compound  symmetry  system  theory  result  observed
tetragonal ordered HgS0.4Te0.6  I-4m2, No. 119  -  PET-OMat-S (machine-learned potential)  C44 16.44 GPa; isotropic Poisson ratio (VRH) 0.354; polycrystalline P-wave velocity 2.722 km s⁻¹; polycrystalline transverse sound velocity 1.294 km s⁻¹; θD from elastic constants 135.4 K  -
NiAs-type PtSb  P6_3/mmc, No. 194  -  PET-OMat-S (machine-learned potential)  C44 18.24 GPa; isotropic Poisson ratio (VRH) 0.406; polycrystalline P-wave velocity 3.488 km s⁻¹; polycrystalline transverse sound velocity 1.389 km s⁻¹; θD from elastic constants 168.9 K  -
rhombohedral InSb  R3m, No. 160  cell parameters taken from BiSb  PET-MAD-S 1.6 (machine-learned potential)  C44 9.25 GPa; isotropic Poisson ratio (VRH) 0.279; polycrystalline P-wave velocity 2.339 km s⁻¹; polycrystalline transverse sound velocity 1.295 km s⁻¹; θD from elastic constants 132.1 K  unstrained InSb (F-43m): Poisson's ratio = 0.298 (isotropic average of measured elastic constants), longitudinal speed of sound = 3.59 km/s (293 K), transverse speed of sound = 1.91 km/s (293 K), Debye temperature = 206 K (calorimetric)
trigonal Sn3Bi2Se6  P-31m, No. 162  -  PET-OMAD-S (machine-learned potential)  C44 26.56 GPa; frequency of the highest optical mode at Γ in the computed cell 156.6 1/cm; isotropic Poisson ratio (VRH) 0.297; polycrystalline P-wave velocity 3.149 km s⁻¹; polycrystalline transverse sound velocity 1.691 km s⁻¹; θD from elastic constants 184.1 K  -
tetragonal Sc5Pt4Sn  P4/mmm, No. 123  -  PET-OMat-S (machine-learned potential)  C44 36.71 GPa; isotropic Poisson ratio (VRH) 0.352; polycrystalline P-wave velocity 3.961 km s⁻¹; polycrystalline transverse sound velocity 1.894 km s⁻¹; θD from elastic constants 237.1 K  -
rhombohedral CaAl2TiO6  R-3, No. 148  -  PET-OMat-S (machine-learned potential)  C44 31.71 GPa; isotropic Poisson ratio (VRH) 0.278; polycrystalline P-wave velocity 7.930 km s⁻¹; polycrystalline transverse sound velocity 4.397 km s⁻¹; θD from elastic constants 635.4 K  -
rhombohedral Mg3BeSe2Te2  R3m, No. 160  -  PET-OMat-S+D3(BJ) (machine-learned potential)  C44 14.60 GPa; isotropic Poisson ratio (VRH) 0.331; polycrystalline P-wave velocity 4.276 km s⁻¹; polycrystalline transverse sound velocity 2.147 km s⁻¹; θD from elastic constants 240.5 K  -
cubic MgScAuCu  F-43m, No. 216  -  DFT (PBEsol)  C44 57.65 GPa; isotropically averaged Drude plasma energy 5.730 eV; product of resistivity and electron mean free path, averaged over directions 9.710 10⁻¹⁶ Ω m²; isotropic Poisson ratio (VRH) 0.328; polycrystalline P-wave velocity 4.300 km s⁻¹; polycrystalline transverse sound velocity 2.175 km s⁻¹  -